First-principles data

C₄H₁₂F₄O₂Se₂Sn₂ (P-1, no. 2), at a pressure of 2 GPa; HSE06+D3(BJ); computed min. direct gap: 4.881 eV
Ti₂ON₂ (P1, no. 1); DFT-r2SCAN; m_e* at 10° from the (100) plane normal: 0.90 m₀; conduction-band effective mass at 10° from [011]: 0.96 m₀; conduction-band effective mass at 3° from [01−1]: 1.2 m₀
NaAsS2 (P21/c); DFT-r2SCAN; formation energy from the elements: -0.72 eV/atom
CuPdS₂ (Pmna, no. 53); DFT-HSE06; computed E_gap: 0.00 eV
cubic Ir(110)/cubic ZnS(110) interface; r²SCAN+rVV10; shortest nearest-neighbour distance across the interface: 2.25 Å; interfacial dipole energy: 0.451 eV
CaYAuGa (P4mm, no. 99); DFT-r2SCAN; average QTAIM atomic volume of Ca: 14.6 Å³; average QTAIM atomic volume of Y: 16.1 Å³; average QTAIM atomic volume of Au: 32.6 Å³; average QTAIM atomic volume of Ga: 30.9 Å³
L12 CoPt₃; AM05; elastic stiffness constant C33: 361 GPa; elastic stiffness constant C44: 137 GPa; elastic stiffness constant C66: 137 GPa; vs experiment: C44 102 GPa (L12 ordered (Cu3Au type), single crystal, 300 K, inelastic neutron scattering)
V2C18SbTe3 (P-3m1); DFT-r2SCAN (remark: the magnetic order is undecided); magnetic moment per atom: 0.09 μB/atom
P42/mnm SnO2(101) on P42/mnm TiO2(100); r²SCAN+rVV10 with HSE06 band edges; E_v(film) - E_v(substrate): -0.333 eV; E_c(film) - E_c(substrate): -0.855 eV
Sc2ZnAl (P4/mmm), +1% biaxial strain in the (110) plane; SG4; average volume per atom: 18.8 Å³/atom
CdSn2TeO8 (C2/m); DFT-r2SCAN; average volume per atom: 12.4 Å³/atom
Ca₂Cu₇Al (P-4m2, no. 115); DFT-r2SCAN; perceptual lightness L*: 87; CIELAB a*: 3; CIE b*: 8; C*_ab: 9
Cr₂RhIr₅ (Amm2, no. 38); DFT-r2SCAN; volume dependence of the magnetic moment, ∂ln m/∂ln V: 4.86; bulk modulus B: 272 GPa
HfAsSe (Immm), (001) surface; r²SCAN+D4; surface energy γ: 0.80 J m⁻²
Cs₂NiVSe₄ (C2/c, no. 15); r²SCAN+rVV10; nearest-neighbour V–Se distance: 2.30 Å; nearest-neighbour Ni–Se distance: 2.34 Å; nearest-neighbour Cs–Se distance: 3.54 Å
pirquitasite (silver zinc tin sulfide) (I-4, no. 82); HSE06+SOC; intrinsic σ/τ at 900 K: 0.00021 ×10¹⁸ per Ω m s
Co2NbGa (F-43m); DFT-r2SCAN; largest atomic magnetic moment: 1.77 μB; saturation magnetic polarisation J_s: 0.00 T; magnitude of the spin polarization at the Fermi level: 0.00 %; magnetic energy difference ΔE = E_other − E_FM (lowest-energy other order): -80 meV per magnetic atom; vs experiment: Co2NbGa (Fm-3m): saturation moment per atom 0.4525 μB (5 K, SQUID magnetometry)
MgFeNpO₆ (P-31c, no. 163); r²SCAN+U; main component V_zz of the EFG tensor at Mg: 0.46 ×10²¹ V/m²; asymmetry parameter η of the Mg EFG tensor: 0.01; modulus of the magnesium nuclear quadrupole coupling e²Qq/h: 2.22 MHz; highest-frequency Mg NQR line: 0.665 MHz; main component V_zz of the EFG tensor at Fe: 0.27 ×10²¹ V/m²; asymmetry parameter η of the Fe EFG tensor: 0.04
BaCoN₃ (001) (C2/m, no. 12), N-terminated, with N and Ba beneath, from the bulk band edges; DFT-HSE06; VBM depth below vacuum: 4.51 eV
InGa3SbAs3 (Pm); DFT-PBEsol; longitudinal sound speed in the polycrystalline material: 4.364 km s⁻¹; transverse acoustic velocity v_T in polycrystalline form: 2.462 km s⁻¹; elastic Debye temperature θ_D: 277.3 K
Tl₂HfI₄Cl₂ (C2/m, no. 12); r²SCAN+rVV10; nearest-neighbour Hf–Cl distance: 2.41 Å; nearest-neighbour Hf–I distance: 2.85 Å; nearest-neighbour Tl–Cl distance: 3.34 Å
Co₄Pd₁₂S₇ (I-43m, no. 217); DFT-r2SCAN; formation energy from the elements: -0.12 eV/atom
InSb₂O₄Br (P4/mmm, no. 123); DFT-HSE06; computed smallest direct gap: 2.58 eV; computed SOC-corrected band gap: 1.81 eV; computed min. direct gap (incl. SOC): 2.53 eV
AgGaAl₂ (C2/c, no. 15); DFT-r2SCAN; real part of the dielectric function at 633 nm: -27; absorptive part ε_2 of the complex permittivity for 633 nm light: 28
Ca₈PtN₄ (F-43m, no. 216), at T = 300 K; DFT-r2SCAN; third- to second-order force ratio F_3/F_2 in percent at classical thermal displacements: 17; percent of heat-carrying phonon scattering due to four-phonon processes: 4; off-diagonal contribution to lattice thermal conductivity in percent: 30
TlSrSCl (R3m); PET-OMat-S (machine-learned potential); Voigt–Reuss–Hill shear modulus: 8.07 GPa; Young's modulus (Voigt–Reuss–Hill average): 20.45 GPa; elastic stiffness constant C11: 41.36 GPa; elastic stiffness constant C12: 12.66 GPa; elastic stiffness constant C13: 7.50 GPa; elastic stiffness constant C33: 14.04 GPa
In3GaAs4 (R3m); DFT-r2SCAN; frequency of the lowest Γ-point optical mode (negative values denote imaginary frequencies): 37.83 1/cm; average κ_L at 300 K: 15.92 W/m·K; in-plane (⊥ c) lattice thermal conductivity at 300 K: 16.21 W/m·K; average lattice thermal conductivity of the isotopically pure crystal at 300 K: 15.98 W/m·K; vs experiment: Ga0.25In0.75As (alloy, F-43m): thermal conductivity 0.08 W/(cm K), or 8 W/(m K) (polycrystal, 300 K)
ZrFe₁₅Pt₄₀ (P1, no. 1); DFT-r2SCAN; incompressibility: 228 GPa
SrSe₂F₁₀ (40-1) (C2/c, no. 15), terminated by a half layer of F, with SeF, F, F, a half layer of F, Sr, 2 F, F, F, SeF, SeF, F, F, 2 F and Sr beneath, from the bulk band edges; r²SCAN+rVV10; E_vac − E_CBM: 3.05 eV
ScZr₂NbFe₈ (P-4m2, no. 115); r²SCAN+rVV10; average volume per atom: 14.3 Å³/atom
Li₃TaO₄ (lithium orthotantalate) (Pmn2₁, no. 31); DFT-r2SCAN; maximum polar LO phonon wavenumber: 859 1/cm
CaAu₅ (F-43m, no. 216); PET-MAD-S 1.6 (machine-learned potential); average volume per atom: 19.9 Å³/atom